PBEsol predicts that RaSnCl5F (space group Cm, no. 8) (remark: doubtful) has a hole effective mass (harmonic mean over directions) of 1.788 m₀.

PBEsol predicts that Bi2S3 (space group Pccn) has a hole effective mass (harmonic mean over directions) of 0.435 m₀.

LDA predicts that MgIn2SeS2Te (space group P1, no. 1) has a hole effective mass (harmonic mean over directions) of 0.331 m₀.

PBEsol predicts that Pb5STe4 (space group R3m, no. 160) (remark: doubtful: the gap is so narrow that the bands may be inverted) has a hole effective mass (harmonic mean over directions) of 0.652 m₀.

PBEsol gives CuCd2ScTe4 (space group Aem2) a hole effective mass (harmonic mean over directions) of 0.546 m₀ and an energy difference ΔE with respect to the I-42m ordered configuration of 4.839 meV/atom.

r²SCAN predicts that KAuF6 (space group R-3, no. 148) has a hole effective mass (harmonic mean over directions) of 3.965 m₀.

HSE06 gives CsRbCu4Cl4I2 (space group Pm) (remark: doubtful) a hole effective mass (harmonic mean over directions) of 2.353 m₀.

r2SCAN+rVV10 gives NaHSe (space group I4mm) (remark: doubtful) a hole effective mass (harmonic mean over directions) of 0.699 m₀.

LDA predicts that C28H12F4N4O2S2 (space group P-1) (at 2 GPa) (remark: doubtful: the gap is so narrow that the bands may be inverted) has a hole effective mass (harmonic mean over directions) of 0.937 m₀.

In the lab, NiO (R-3m) shows an ordered moment of 1.94 μB (for Ni, 2 K, neutron powder diffraction). In the lab, NiO (rocksalt, Fm-3m) shows a hole mass of 6 m_e. TM gives NiO (space group R-3m, no. 166) a hole effective mass (harmonic mean over directions) of 0.923 m₀ and a highest spin magnetic moment among all atomic sites of 1.461 μB.

r²SCAN predicts that MgBePb2P4 (space group I-4, no. 82) has a hole effective mass (harmonic mean over directions) of 0.172 m₀, a GH of 33.65 GPa, a Hill Young's modulus EH of 85.47 GPa, a C11 of 88.14 GPa and a C12 of 48.04 GPa.

LDA+U predicts that CuAl2AsSe2 (space group I-4m2, no. 119) has a hole effective mass (harmonic mean over directions) of 0.301 m₀, a GH of 33.11 GPa, a Hill Young's modulus EH of 86.68 GPa, a C11 of 131.5 GPa and a C12 of 35.63 GPa.

PBEsol gives PbZn4Se2Te3 (space group I-4m2) a hole effective mass (harmonic mean over directions) of 0.602 m₀.

PBEsol predicts that Na2ZnSiTe4 (space group I-4) has a hole effective mass (harmonic mean over directions) of 0.387 m₀.

TASK gives RbRhSe2 (space group R-3m, no. 166) a hole effective mass (harmonic mean over directions) of 1.034 m₀.

Experimentally, MnSO4 (Cmcm) has an ordered moment of 4.8 μB (orthorhombic, for Mn, 4.2 K). LDA gives MnSO4 (space group Cmcm, no. 63) a hole effective mass (harmonic mean over directions) of 1.261 m₀ and a highest spin magnetic moment among all atomic sites of 4.821 μB.

PBEsol predicts that Ga4SiGe3O14 (space group R-3m) has a hole effective mass (harmonic mean over directions) of 1.255 m₀, a GH of 48.02 GPa, a Hill Young's modulus EH of 134.2 GPa, a C11 of 284.3 GPa and a C12 of 134.8 GPa.

PBEsol gives AlGaN2 (space group P3m1, no. 156) a hole effective mass (harmonic mean over directions) of 0.607 m₀.

SCAN gives half-Heusler HfRhAs (space group F-43m, no. 216) a hole effective mass (harmonic mean over directions) of 0.230 m₀.

PBEsol predicts that KMg4Sb3 (space group R-3m) has a hole effective mass (harmonic mean over directions) of 0.257 m₀, a GH of 18.93 GPa, a Hill Young's modulus EH of 46.78 GPa, a C11 of 65.97 GPa and a C12 of 25.29 GPa.

optB88-vdW predicts that LiCd2InTe2Se2 (space group Fmm2) has a hole effective mass (harmonic mean over directions) of 0.262 m₀, a GH of 12.67 GPa, a Hill Young's modulus EH of 33.83 GPa, a maximum zone-centre phonon frequency ω_max of the modelled cell of 315.6 cm-1, a Poisson's ratio (Voigt–Reuss–Hill average) of 0.335 and an isotropic aggregate VP of 3.197 km/s.

SCAN predicts that SnSi2O6 (space group C222, no. 21) (at 5 GPa) (remark: doubtful) has a hole effective mass (harmonic mean over directions) of 1.687 m₀.

mTASK gives Cs2HgSe2 (space group C2/m, no. 12) (on the lattice of Cs2HgPo2) (remark: doubtful: a control may not isolate what it is meant to, or may not be quite as described) a hole effective mass (harmonic mean over directions) of 2.860 m₀.

r²SCAN gives LuAlO3 (space group R3m, no. 160) a hole effective mass (harmonic mean over directions) of 0.865 m₀ and a median optical excitation energy of 9.597 eV.

r2SCAN+rVV10 predicts that MnPdPtO6 (space group P-31c) has a hole effective mass (harmonic mean over directions) of 2.792 m₀, a highest spin magnetic moment among all atomic sites of 2.915 μB and an energy difference ΔE with respect to the P312 ordered configuration of -0.359 meV/atom.

SOGGA11 gives ZnHgSe2 (space group P3m1, no. 156) a hole effective mass (harmonic mean over directions) of 0.249 m₀, a GH of 17.43 GPa, a Hill Young's modulus EH of 45.57 GPa, a C11 of 64.14 GPa and a C12 of 33.03 GPa.

rev-vdW-DF2 predicts that MgCd4S5 (space group R3m, no. 160) has a hole effective mass (harmonic mean over directions) of 0.367 m₀.

GFN1-xTB (tight binding) predicts that NaAg4Br5 (space group I4/mmm) (remark: doubtful) has a hole effective mass (harmonic mean over directions) of 1.557 m₀.

r2SCAN+D3(BJ) predicts that C6H6INO (space group P2_1, no. 4) has a hole effective mass (harmonic mean over directions) of 1.726 m₀.

rSCAN predicts that Ba2TiPbO6 (space group Fm-3m, no. 225) (remark: doubtful) has a hole effective mass (harmonic mean over directions) of 1.214 m₀.

LDA predicts that Na6In2As3P (space group Cm, no. 8) has a hole effective mass (harmonic mean over directions) of 0.174 m₀.

HLE17 predicts that GaAl3BAs5 (space group R3m, no. 160) has a hole effective mass (harmonic mean over directions) of 0.149 m₀.